When InRbSb (C2/m) is calculated with r2SCAN + spin-orbit coupling, the bandgap (r2SCAN, SOC included) is 0.28 eV.
When CoSCl (Pmmn) is calculated with r2SCAN + spin-orbit coupling, the bandgap (r2SCAN, SOC included) is 0.19 eV.
We ran r2SCAN + spin-orbit coupling on AgBiS4Zr (Imma) and found that its bandgap (r2SCAN, SOC included) is 0.88 eV.
When Ba3Ca2Si2N6 (C2/c) is calculated with r2SCAN + spin-orbit coupling, the bandgap (r2SCAN, SOC included) is 1.99 eV.
We ran r2SCAN + spin-orbit coupling on BaCa3N12O6Si10 (P1) and found that its bandgap (r2SCAN, SOC included) is 3.63 eV.
When C14H12N2S4 (P21/c) is calculated with r2SCAN + spin-orbit coupling, the bandgap (r2SCAN, SOC included) is 3.36 eV.
We ran r2SCAN + spin-orbit coupling on As3In2K3 (Cmce) and found that its bandgap (r2SCAN, SOC included) is 1.17 eV.
We ran r2SCAN + spin-orbit coupling on C8H12CdN10O2 (Cc) and found that its bandgap (r2SCAN, SOC included) is 4.70 eV.
We ran r2SCAN + spin-orbit coupling on AgHgI4Li (I-4) and found that its bandgap (r2SCAN, SOC included) is 1.76 eV.
We ran r2SCAN + spin-orbit coupling on AsBiCd2Rb2 (P4mm) and found that its bandgap (r2SCAN, SOC included) is 0.00 eV.
We ran r2SCAN + spin-orbit coupling on Lu3Y5O12 (P1) and found that its bandgap (r2SCAN, SOC included) is 4.28 eV.
We ran r2SCAN + spin-orbit coupling on AlP2RbS7 (C2) and found that its bandgap (r2SCAN, SOC included) is 2.95 eV.
When AlBeNa3O8Si2 (P21212) is calculated with r2SCAN + spin-orbit coupling, the bandgap (r2SCAN, SOC included) is 5.08 eV.
When barium hexafluorophosphate (Ba(PF6)2) (P1) is calculated with r2SCAN + spin-orbit coupling, the bandgap (r2SCAN, SOC included) is 8.56 eV.
When Cs4I5Rb (Immm) is calculated with r2SCAN + spin-orbit coupling, the bandgap (r2SCAN, SOC included) is 4.23 eV.
When thallium indium disulfide (TlInS2) (R-3m) is calculated with r2SCAN + spin-orbit coupling, the bandgap (r2SCAN, SOC included) is 0.90 eV. As measured, TlInS2 (layered, C2/c) has a band gap of 2.28 eV (fundamental absorption edge).
We ran r2SCAN + spin-orbit coupling on barium orthotellurate (Ba3TeO6) (Fm-3m) and found that its bandgap (r2SCAN, SOC included) is 4.43 eV.
We ran r2SCAN + spin-orbit coupling on CsF11Sb2 (P21/c) and found that its bandgap (r2SCAN, SOC included) is 5.73 eV.
When C24H38Cu4I6N4O4 (P-1) is calculated with r2SCAN + spin-orbit coupling, the bandgap (r2SCAN, SOC included) is 1.55 eV.
We ran r2SCAN + spin-orbit coupling on BrK2N3 (P4/mbm) and found that its bandgap (r2SCAN, SOC included) is 4.43 eV.
We ran r2SCAN + spin-orbit coupling on Ag2F3K (Cmc21) and found that its bandgap (r2SCAN, SOC included) is 1.14 eV.
When Bi2Rh2TiZr (Pm) is calculated with r2SCAN + spin-orbit coupling, the bandgap (r2SCAN, SOC included) is 0.96 eV.
When Br8CdRb3Tl3 (R-3m) is calculated with r2SCAN + spin-orbit coupling, the bandgap (r2SCAN, SOC included) is 3.58 eV.
We ran r2SCAN + spin-orbit coupling on AgBa2CuSb2 (P-6m2) and found that its bandgap (r2SCAN, SOC included) is 0.00 eV.